Crystal; Space group; System; Method; Remark; Result; measured
C6N3S2F8; No. 2; -; r2SCAN+rVV10; -; "number of electrons in occupied 2p states per F atom 5.1; normalized first moment of the occupied F 2p projected density of states about the VBM -7.53 eV"; -
HfZr2Ni3PdAs4; No. 6; CB electrons; r2SCAN + SOC; The undoped crystal's own electrons and holes change the coefficient by 10 μV/K or more up to 10²¹ per cm³ at 300 K, up to 10²¹ at 600 K and up to 10²¹ at 900 K, and the second set's often at heavier doping and lower temperature too. Those values hang on the overlap, and on giving electrons and holes the same relaxation time. r2SCAN can close a real gap. HSE06 gives these bands no gap; "maximum power factor per unit relaxation time (PF/τ) at 300 K 2.4 ×10¹⁰ W/(m K² s); maximum power factor per unit relaxation time (PF/τ) at 600 K 4.5 ×10¹⁰ W/(m K² s); maximum power factor per unit relaxation time (PF/τ) at 900 K 4.4 ×10¹⁰ W/(m K² s)"; -
Ba3NiRu2O9; No. 194; -; r2SCAN+U; -; V/N 13.5 A^3/atom; -
YAgSb2; No. 129; -; optB86b-vdW; -; V/N 24.1 A^3/atom; -
Nb3Ru; Pm-3n; -; DFT (LDA); -; V/N 16.2 A^3/atom; -
Ba2Al3O6F; P-1; -; DFT-HSE06; -; "calculated direct gap E_g^dir 6.15 eV; calculated band gap in the presence of spin-orbit coupling 6.05 eV"; -
TaNi2Te2S; P21/m; -; r2SCAN+rVV10; -; bulk elastic modulus 40 GPa; -
MgPt6Si; P4/mmm; -; DFT-HSE06; -; lowest optical phonon frequency at Γ (imaginary shown as negative) -45.75 cm^-1; -
Ti3Rh; No. 63; -; DFT-r2SCAN; -; "elastic shear modulus 61.4 GPa; modulus of elasticity in tension 162 GPa; Poisson ratio 0.32; density 6.52 g cm⁻³; bulk modulus under hydrostatic loading 148 GPa; universal anisotropy index A^U 0.18"; -
Ca4Au3Ge; Pmm2; -; DFT-r2SCAN; -; maximum ρλ over the transport axes 41.1 ×10⁻¹⁶ Ω m²; -
rutile molybdenum dioxide; -; +2.4% [110]/[001] shear strain; DFT-r2SCAN; without LO-TO splitting; highest-frequency Γ mode without LO–TO splitting 604 cm^-1; MoO2 (monoclinic, P21/c): highest zone-centre phonon 740 cm⁻¹ (film, Raman spectroscopy)
Mg5Ga2; Ibam; Mg migration by the vacancy mechanism, path: the easiest; r2SCAN on a learned potential's paths; -; migration barrier 0.47 eV; -
Rb2P2S6; No. 71; CB electrons; r2SCAN + SOC; -; "Seebeck coefficient α for a doping density of 1e+18/cm³ at 900 K -705 μV/K; Seebeck coefficient α for a doping density of 1e+19/cm³ at 900 K -507 μV/K; Seebeck coefficient α for a doping density of 1e+20/cm³ at 900 K -309 μV/K; Seebeck coefficient α for a doping density of 1e+21/cm³ at 900 K -114 μV/K"; -
LiCa2La3Co3Cu3; C2; -; DFT-HSE06; -; calculated energy band gap 0.00 eV; -
vanadium monosulfide; No. 63; temp. 300 K; DFT-r2SCAN; -; "median phonon mean free path for heat conduction 47 nm; median speed of heat-carrying phonons 3.6 km/s; median phonon scattering time for heat-carrying modes 12 ps"; -
SnV2(PO4)3; No. 5; -; r2SCAN+U shifted to the HSE06 gap; -; "refractive index at 589 nm in a direction 5° from the a axis 2.06; refractive index at 589 nm for light polarized nearly perpendicular to the ab plane 2.18; n (E ∥ b, λ = 589 nm) 2.27"; -